crystal, symmetry, system, functional, remark, result, experimental value
Ba0.5Sr0.5Bi2Ta2O9, No. 139, statistically disordered mixed crystal, hybrid DFT (HSE06), "The cell didn't keep the structure that is given, since the atoms of one kind of site moved 0.47 Å together, so its values are those of a distorted form", "gaps to the conduction edge at other points (zone-boundary point k = (0, 0, 1)) 3.74 eV", -
MgCd3Te4, Amm2, interstitial F, r2SCAN+rVV10, -, volume that one added F atom takes up -3.2 Å³; change of the cell's net moment with one F atom added 0.00 μB, -
HgZnSe2, Cm, -, r2SCAN+SOC, "The undoped crystal's own electrons and holes change the coefficient by 10 μV/K or more up to 10¹⁸ per cm³ at 600 K and up to 10¹⁹ at 900 K, and the second set's often at heavier doping and lower temperature too. Those values, of which some even have their sign reversed, hang on the gap, and on giving electrons and holes the same relaxation time. r2SCAN usually makes a gap too narrow. HSE06 gives these bands a gap of 0.84 eV", undoped carriers of each sign (300 K) 2.8e+15 per cm³; undoped carriers of each sign (600 K) 2.6e+17 per cm³; undoped carriers of each sign (900 K) 1.7e+18 per cm³, -
orthorhombic YAgUS4, No. 74, -, r2SCAN+rVV10, -, mean Bader charge (Ag) 0.51 e; mean Bader charge (Y) 2.01 e; mean Bader charge (U) 2.12 e; mean Bader charge (S) -1.16 e, -
Nb2FePd9, P4/mmm, -, DFT (r2SCAN), -, largest spin moment within a sphere 3.47 μB, -
monoclinic BiCo2F9, No. 5, -, r2SCAN+U, -, gap slope with pressure -21.4 meV/GPa; theoretical gap slope with log volume 0.41 eV; theoretical least direct gap slope with log volume 0.45 eV; log moment slope with log volume -0.01; hydrostatic bulk modulus 19.3 GPa, -
rhombohedral PdFeO2, No. 166, on the lattice of PdCoO2, DFT (r2SCAN), -, net magnetic moment 0.64 μB/atom, -
W (110) (Im-3m)/InGaSb2 (100) (P-4m2) [zincblende (110)] junction, -, -, r2SCAN+rVV10, this method failed a lab check: work of separation, work of separation 2.46 J/m², -
tetragonal NbVCo2, No. 123, -, DFT (r2SCAN), "metallic, and in good metals electrons carry most of the heat", bulk over shear modulus 2.32; longitudinal sound speed 6.21 km/s; transverse sound speed 3.25 km/s; mean sound speed 3.63 km/s; Debye temperature 456 K; minimum lattice thermal conductivity 1.3 W/(m K), -
Ni, -, +0.75% uniaxial strain along [111], BLYP, -, density of states within about 0.2 eV of the Fermi level 1.686 states/eV per atom; mean Fermi velocity 2.769 10⁵ m/s; spin polarisation near the Fermi level -80.45 %; largest spin moment on one atom 0.622 μB, "unstrained Ni (Fm-3m): ordered moment 0.6 μB (for Ni, reduced to saturation at 0 K)"
AuSnSe2, R-3m, -, DFT (r2SCAN), -, colour CIELAB (L*) 75; colour CIELAB (a*) -3; colour CIELAB (b*) -13; colour CIELAB (C*) 13, -
monoclinic MgMo2O7, No. 4, -, DFT (r2SCAN), -, density 3.43 g/cm³, -
orthorhombic Ba2InTiS5, No. 36, at 300 K, r2SCAN+rVV10, -, cubic forces at classical thermal displacements percent of harmonic 20; four phonon percent of heat carrying phonons scattering 9; tunnelling percent of conductivity 10, -
trigonal Cs2CeScSe4, No. 164, -, r2SCAN+rVV10, -, site moments (Ce) 1.00 μB, -
orthorhombic Ca2BiIrO8, No. 65, free holes, r2SCAN+SOC, "The undoped crystal's own electrons and holes change the coefficient by 10 μV/K or more up to 10¹⁹ per cm³ at 600 K and up to 10²⁰ at 900 K, and the second set's often at heavier doping and lower temperature too. Those values hang on the gap, and on giving electrons and holes the same relaxation time. r2SCAN usually makes a gap too narrow. HSE06 gives these bands a gap of 1.25 eV", highest power factor over relaxation time (300 K) 16 ×10¹⁰ W/(m K² s); highest power factor over relaxation time (600 K) 26 ×10¹⁰ W/(m K² s); highest power factor over relaxation time (900 K) 27 ×10¹⁰ W/(m K² s), -
monoclinic AuRhS2, No. 15, at 600 K, DFT (r2SCAN), -, cubic forces at classical thermal displacements percent of harmonic 21; four phonon percent of heat carrying phonons scattering 17; tunnelling percent of conductivity 2, -
V6AuAl, Pm-3, -, DFT (r2SCAN), -, interband ε2 (0.5 eV) 82; interband ε2 (0.75 eV) 55; interband ε2 (1 eV) 45; interband ε2 (1.25 eV) 44; interband ε2 (1.5 eV) 41; interband ε2 (2 eV) 29, -
tetragonal SrPdZnSn2, No. 129, -, DFT (r2SCAN), -, reflectance (450 nm) 47 %; reflectance (550 nm) 43 %; reflectance (633 nm) 58 %; reflectance (650 nm) 59 %, -
tetragonal Al2BP3, No. 119, -, PET-OMat-S (machine-learned potential), -, mean lattice thermal conductivity at 300 K 45.55 W/(m K); lattice thermal conductivity across the c axis at 300 K 49.24 W/(m K); mean lattice thermal conductivity at 300 K with a single isotope of each element 45.91 W/(m K), -
Hg2SnSiAs4, I-4, "Al substituting for Hg (site 2 of 2), 1 in 8", hybrid DFT (HSE06), doubtful: it includes the strain energy of another functional's geometry, substitution energy -0.10 eV, -
rutile TiO2, P42/mnm, +3.6% shear strain between [110] and [001], GFN1-xTB (tight binding), -, theoretical band gap 1.47 eV, "unstrained TiO2 (rutile, P42/mnm): band gap 3.05 eV (298 K)"
tetragonal CaNi5N4, No. 83, -, DFT (r2SCAN), -, volume 11.8 Å³/atom, -
NbPd3 (001) (I4/mmm)/Mo2B (001) (I4/mcm) junction, -, -, r2SCAN+rVV10, -, work of separation 5.35 J/m²; shortest distance across 2.06 Å; contact potential -0.26 eV, -
Sr3Ca7Pt4, C2/m, -, DFT (r2SCAN), -, resistivity times mean free path along worst axis 46.9 ×10⁻¹⁶ Ω m², -